Compound & measured & Method & Result \\
\hline
niningerite (magnesium sulphide) & volume = 17.61 Å³/atom (diffraction) & r²SCAN & atomic volume 17.5 Å³/atom \\
NaCl-type tin monophosphide & - & r²SCAN & DOS near E$_{F}$ (about ±0.2 eV) 0.309 states/eV per atom; average v$_{F}$ 14.18 10⁵ m/s; direction-averaged ω$_{p}$ 8.796 eV; direction-averaged resistivity scaling figure of merit (ρ$_{0λ}$) 9.231 10⁻¹⁶ Ω m² \\